Calculated properties

compound & space group & system & theory & average volume per atom [Å3/atom] & experiment \\
\hline
ilmenite-type MnGeO$_{3}$ & R$\bar{3}$, no. 148 & -1.5% (0001) biaxial strain & rigid-ion Morse (force field) & 10.3 & unstrained MnGeO3 (Pbca): volume = 12.20 Å³/atom (diffraction) \\
MoO$_{3}$ & Ama2, no. 40 & - & r2SCAN+rVV10 & 15.1 & MoO3 (Pnma): volume = 12.69 Å³/atom (diffraction) \\
CsRb2Ir3S6 & Cm & +1% biaxial strain in the (001) plane & MS-B86bl & 22.3 & - \\
stannite Cu$_{2}$ZnSiS$_{4}$ & - & - & DFT (r2SCAN) & 17.9 & Cu2ZnSiS4 (Pmn21): volume = 18.26 Å³/atom (296 K, diffraction) \\
Ta$_{2}$VFe$_{3}$ & P6$_{3}$/mmc, no. 194 & - & MACE-MPA-0 (machine-learned potential) & 13.6 & - \\
SbO$_{2}$ & Pna2$_{1}$, no. 33 & - & DFT (r2SCAN) & 13.0 & volume = 12.90 Å³/atom (diffraction) \\
Pb$_{2}$MnO$_{4}$ & P$\bar{4}$2$_{1}$c, no. 114 & - & revTPSS & 15.1 & volume = 14.98 Å³/atom (diffraction) \\
HfTe$_{5}$ & Cmcm, no. 63 & - & r2SCAN+rVV10 & 33.6 & volume = 32.95 Å³/atom (diffraction) \\
BiMg$_{2}$VO$_{6}$ & Cmcm, no. 63 & - & r2SCAN+rVV10 & 13.1 & - \\
YbCu$_{4}$In & F$\bar{4}$3m, no. 216 & - & DFT (r2SCAN) & 15.3 & volume = 15.28 Å³/atom (diffraction) \\
BaCu$_{3}$O$_{4}$ & Cmmm, no. 65 & +1% (010) biaxial strain & DFT (PBEsol) & 14.9 & unstrained BaCu3O4 (Cmmm): volume = 14.97 Å³/atom (diffraction) \\
CoPd$_{2}$PtSe$_{6}$ & R$\bar{3}$, no. 148 & - & HISS & 19.2 & - \\
C$_{15}$H$_{10}$BrNO$_{2}$ & Cc, no. 9 & - & r2SCAN+rVV10 & 10.7 & - \\
CaMnSe2 & P-3m1 & - & DFT (r2SCAN) & 23.1 & - \\
RbBeScO3 & P21/m & - & DFT (r2SCAN) & 14.0 & - \\
antiperovskite Ce$_{3}$AlN & Pm$\bar{3}$m, no. 221 & - & DFT (r2SCAN) & 23.7 & - \\
CoReF$_{6}$ & R$\bar{3}$, no. 148 & - & r2SCAN+U & 13.0 & - \\
InGaTe$_{3}$ & Cmc2$_{1}$, no. 36 & +1.5% [100] uniaxial strain & rVV10 & 33.6 & - \\
Cu$_{3}$VS$_{2}$Te$_{2}$ & Cmm2, no. 35 & - & PET-OMAD-S (machine-learned potential) & 21.6 & - \\
YZr$_{2}$Rh$_{3}$ & P4/mmm, no. 123 & - & DFT (r2SCAN) & 18.6 & - \\
Ca$_{4}$SeS$_{5}$ & Cm, no. 8 & - & OFR2 & 22.2 & - \\
La4Rh6O19 & I23 & - & DFT (r2SCAN) & 12.4 & - \\
ZnAl$_{2}$O$_{4}$ spinel & Fd$\bar{3}$m, no. 227 & - & vdW-DF3-opt2 & 9.6 & volume = 9.46 Å³/atom (diffraction) \\
Ti$_{3}$CuAl$_{2}$ & P3m1, no. 156 & - & DFT (r2SCAN) & 15.9 & - \\